DFT results

DFT-r2SCAN run on ZnCr₂S₄ in Imma, no. 74 finished: ρ_calc = 3.94 g cm⁻³, decomposition energy ΔEd (compound minus competing phases) = 64 meV atom⁻¹, crystal binding energy relative to isolated atoms = 3.90 eV/atom, DOS at the Fermi level = 0.13 per eV per atom [experimental value: ZnCr2S4 (kalininite, Fd-3m): density = 4.04 g/cm³]
r2SCAN, of the electrons alone, at long wavelengths run on TiSiS₄ in C2/m, no. 12 finished: birefringence magnitude = 0.835, refraction index = 2.800
DFT-r2SCAN run on Sc2Be2P3 in R-3m finished: ΔEf = -1.1 eV/atom
DFT-PBEsol run on Pb₃SeTe₂(001) in Immm, no. 71, 20.1 Å thick layer finished: surface electron affinity = 4.5 eV
DFT (LDA) run on ordered InTe₀.₅Se₀.₅ in P6₃mc, no. 186 finished: frequency of the lowest Γ-point optical mode (negative values denote imaginary frequencies) = 15.30 1/cm
r2SCAN+rVV10 run on GaAsO₄ in P2₁/c, no. 14 finished: ρ_calc = 6.13 g cm⁻³, decomposition energy ΔEd (compound minus competing phases) = -63 meV atom⁻¹, crystal binding energy relative to isolated atoms = 4.62 eV/atom [experimental value: GaAsO4 (hexagonal, P3121): density = 4.2 g/cm³]
r2SCAN+rVV10 run on CsPdTe₂ in C2/m, no. 12 finished: magnetic moment = 0.0 Bohr magnetons per atom
PBE+SOC run on KBr in Fm3̄m, no. 225, in the RbBr lattice finished: calculated VBM–CBM gap = 4.0 eV [experimental value: unstrained KBr (NaCl structure, Fm-3m): band gap = 7.5 eV (approximate value)]
SCAN run on CaCl2 in Fm-3m, +3.38% shear strain between [110] and [001] finished: calculated lowest direct bandgap = 5.370 eV [experimental value: unstrained CaCl2 (Pnnm): band gap = 10.5 eV (single crystal, XPS and quantum yield)]
r2SCAN+rVV10 run on AuGaSn in P2₁3, no. 198 finished: magnetic moment = 0.0 Bohr magnetons per atom
DFT-PBE run on Mg₂Si in Fm3̄m, no. 225, ε_[111] = -2.4%, uniaxial (remark: doubtful: the gap is so narrow that the bands may be crossed or inverted) finished: calculated lowest direct bandgap = 1.869 eV [experimental value: unstrained Mg2Si (Fm-3m): smallest direct gap = 2.17 eV (roughly, at 77 K, by reflectivity)]
DFT-PBEsol run on YGa₂ in P6/mmm, no. 191, biaxial ε∥ = +3.6%, (0001) plane finished: frequency of the lowest Γ-point optical mode (negative values denote imaginary frequencies) = 37.49 1/cm